1. CrSe2 in P-3m1, No. 164: r²SCAN+rVV10 exfoliation energy (E_exf) 29.4 meV/Å², exfoliation energy 105 meV atom⁻¹, monolayer density of states at the Fermi level 0.59 per eV per atom, single-layer work function Φ 6.06 eV, monolayer total magnetic moment 2.3 μB per formula unit
2. ZnGeTeO6 in P312, No. 149: r²SCAN rms thermal displacement of Zn atoms parallel to c at 298 K 0.086 angstrom, square root of the mean-square displacement (MSD) of Zn along an axis normal to c at 298 K 0.087 angstrom, rms thermal displacement of Ge atoms parallel to c at 298 K 0.071 angstrom, square root of the mean-square displacement (MSD) of Ge along an axis normal to c at 298 K 0.056 angstrom, rms thermal displacement of Te atoms parallel to c at 298 K 0.063 angstrom, square root of the mean-square displacement (MSD) of Te along an axis normal to c at 298 K 0.052 angstrom
3. AgAu8 in I4/mmm, No. 139, +0.5% [110] uniaxial strain: EAM (force field) strain-induced change in total energy 0.110 meV atom⁻¹, stress along the uniaxial loading direction (positive for tension) 0.464 GPa
4. Sr6P2NS in P2_1/c, No. 14: r²SCAN+rVV10 ΔHf -1.3 eV/atom
5. non-crystalline Si0.32Te0.63Se0.05: r²SCAN with HSE06's shift (remark: a learned potential made the glass; this method failed a lab check: Tauc gap, between like materials) theoretical Tauc gap energy ET 1.108 eV
6. TaNa3F8 in C2/c, No. 15: r²SCAN Na RMS displacement per axis at 298 K 0.136 angstrom, Ta RMS displacement per axis at 298 K 0.088 angstrom, F RMS displacement per axis at 298 K 0.134 angstrom
7. Pa4Y3CeC8 in R-3m, No. 166, (01-12)-oriented surface: r²SCAN (remark: on the CeYPa2C4 side of (01−12), next to C, Ce, Pa and Y) adsorption energy ΔE_ads of N2 dissociated into neighboring fragments, calculated with r2SCAN -2.02 eV
8. SnMo2Se4Te2 in Cm: r²SCAN+rVV10 DOS near EF (about ±0.2 eV) 0.297 states/eV per atom
9. ordered Sn0.125Ge0.25Si0.625 in Pmm2, No. 25, (100) biaxial strain, ε = -3.6%: PBEsol wavenumber of the lowest-lying optical phonon at the Brillouin zone centre (negative if imaginary) 60.88 1/cm
10. CuSeO3 in C2/m, No. 12: HSE06 largest unsigned sphere-projected magnetic moment among copper sites 0.73 μ_B; vs experiment: CuSeO3 (monoclinic, P21/c): ordered moment 0.73 μB (for Cu, 1.5 K, neutron diffraction)
11. UCuLiS4 in Imm2, No. 44: r²SCAN E(VB) − E(VB−1) in the spin channel of the valence-band maximum 0.17 eV
12. In4GaAs5 in I-4: r²SCAN atomic volume 27 Å³ per atom